r2SCAN+rVV10 gives Y₃Ru₂Cu [P4/mmm] a formation energy per atom of -0.33 eV per atom.
HSE predicts that a Se interstitial (Seᵢ) in Ba₂SiSe₄ [P2₁/m] has an ε(+2/+1) − Ev of 0.26 eV, an Ec − ε(+2/+1) of 2.99 eV, an ε(+1/0) − Ev of 0.41 eV, a donor ionization energy (+1/0) of 2.84 eV, an ε(0/-2) − Ev of 2.40 eV and an Ec − ε(0/-2) of 0.85 eV.
GGA-PBEsol predicts that CoNi₂InSb [P3m1] has a resistivity–mean free path product in the basal plane of 7.414 10⁻¹⁶ Ω m², a ρ × λ parallel to the c axis of 25.80 10⁻¹⁶ Ω m², a Poisson's ratio (Voigt–Reuss–Hill average) of 0.330, an aggregate compressional wave velocity VP of 4.936 km/s, a polycrystalline transverse sound velocity of 2.487 km/s and a Debye temperature from elastic constants of 336.1 K.
r²SCAN gives Zr3O [P6322] a phonon contribution to the basal-plane electrical resistivity at 300 K of 181.2 μΩ cm and an electron mean free path (EMFP) at 300 K of 2.217 nm.
r2SCAN+rVV10 gives C2H6PONSCl2 [P-1] an energy above hull (E_hull) of 305 meV atom⁻¹, a crystal binding energy relative to isolated atoms of 3.68 eV per atom and a mass per unit volume of 1.80 g/cm3.
r2SCAN+rVV10 gives ZrSi₂(010)/Ga₂AsP(001) [zincblende (100)] a minimum interfacial distance of 2.52 Å.
r2SCAN with HSE06 band edges predicts that a Mn dopant on a Zn site (Mn_Zn) in NaZnPO₄ (sodium zinc orthophosphate) [P2₁/c] has an ε(+2/+1) − Ev of 0.20 eV, an Ec − ε(+2/+1) of 5.67 eV, an ε(+1/0) − Ev of 1.69 eV and a donor ionization energy (+1/0) of 4.18 eV.
HSE predicts that Cu₂Nb₈O₂₁ [C2/m] has a calculated band gap of 2.28 eV. Experimentally, it has a band gap of 1.65 eV (powder, UV-vis diffuse reflectance).
r2SCAN+rVV10 shifted to the HSE06 gap predicts that Bi₂TeSeBr₂ [P3m1] has a n⊥c (λ = 589 nm) of 3.66 and a refractive index n in the crystallographic c direction at λ = 589 nm of 3.23.
r²SCAN gives Li₆NBr₃ [Ibca] a second-order elastic constant C11 of 38.8 GPa, a second-order elastic constant C12 of 18.4 GPa, a second-order elastic constant C13 of 18.5 GPa, a second-order elastic constant C22 of 40.0 GPa, a second-order elastic constant C23 of 18.6 GPa and a second-order elastic constant C33 of 40.2 GPa.
r2SCAN + spin-orbit coupling gives electrons in the conduction band of K₃Nb₃O₆(BO₃)₂ [P31m] a maximum S²σ/τ at 300 K of 5.4 ×10¹⁰ W/(m K² s), a maximum S²σ/τ at 600 K of 16 ×10¹⁰ W/(m K² s) and a maximum S²σ/τ at 900 K of 30 ×10¹⁰ W/(m K² s).
r2SCAN + spin-orbit coupling gives ThS₃ [P2₁/m] a VB spin splitting of 0.00 meV, a linear-in-k valence-band spin-splitting parameter of 0.00 eV Å, a conduction-electron spin splitting of 0.00 meV and a spin-splitting coefficient α for conduction electrons of 0.00 eV Å.